Computed values

Ba3CaRu2O9 [P63/mmc], neutral Ca interstitial, 30-atom cell by GW (G0W0 from r²SCAN) (remark: not the ground state; doubtful: a missing or small moment may come from starting with too little spin, or none) → computed width of the largest electronic gap close to EF 1.119 eV, computed HOMO-LUMO gap 1.119 eV
CaP2O4H4 [C2/c], neutral O vacancy (2-fold site), 44-atom cell by r²SCAN+D3(BJ) → computed width of the largest electronic gap close to EF 4.419 eV, computed HOMO-LUMO gap 4.419 eV
CCuNS [P63mc], Zn-on-C substitution, 1 in 8 by PBEsol (remark: doubtful: the moment doesn't fit the electron count, so bands are partly filled on this k-mesh) → computed width of the largest electronic gap close to EF 1.563 eV, computed HOMO-LUMO gap 0.000 eV; vs experiment: undoped CCuNS (P63mc): band gap 3.6 eV
Al2As4In3Sb [C2] by HSE06 → computed width of the largest electronic gap close to EF 0.877 eV, computed HOMO-LUMO gap 0.877 eV
AgF6Na2Tl [R3], neutral Tl-on-Na antisite defect (site 2 of 2), 30-atom cell by DD-RSH-CAM (remark: doubtful) → computed width of the largest electronic gap close to EF 5.232 eV
BaHfS3 [Cmmm], Bi-on-Hf substitution, 1 in 6 by PBE0 → computed width of the largest electronic gap close to EF 1.574 eV, computed HOMO-LUMO gap 1.030 eV, cell spin magnetic moment 1 Bohr magnetons, largest local magnetic moment (spin contribution) 0.212 Bohr magnetons
BiSbSeTe2, Ge-on-Sb substitution in a sheet, 1 in 7 by r2SCAN (remark: doubtful: the moment doesn't fit the electron count, so bands are partly filled on this k-mesh) → computed width of the largest electronic gap close to EF 0.882 eV, computed HOMO-LUMO gap 0.000 eV
CuInTe2 [I-42d] by r²SCAN+SOC → computed width of the largest electronic gap close to EF 0.251 eV, computed HOMO-LUMO gap 0.251 eV; vs experiment: band gap 0.94 eV (chalcopyrite, single crystal, 1.1e+17 carriers per cm³, 300 K, p-type, as-grown with slight In excess, optical absorption)
SnSi5C6 [Pmm2], neutral Si-on-C antisite (site 1 of 4), 48-atom cell by HSE06 → computed width of the largest electronic gap close to EF 0.748 eV, computed HOMO-LUMO gap 0.748 eV
NaMgCuF6 [P312], neutral F vacancy, 27-atom cell by HISS (remark: doubtful) → computed width of the largest electronic gap close to EF 3.329 eV
AsCd4ISe2 [I-42m], Te-on-Se substitution, 1 in 8 by HSE06 → computed width of the largest electronic gap close to EF 1.261 eV, computed HOMO-LUMO gap 1.261 eV
GaI4Li [I-4], Al-on-Ga substitution, 1 in 5 by HSE06 → computed width of the largest electronic gap close to EF 3.906 eV, computed HOMO-LUMO gap 3.906 eV
GeK2Se3 [P-1] by optB88-vdW → computed width of the largest electronic gap close to EF 1.658 eV, computed HOMO-LUMO gap 1.658 eV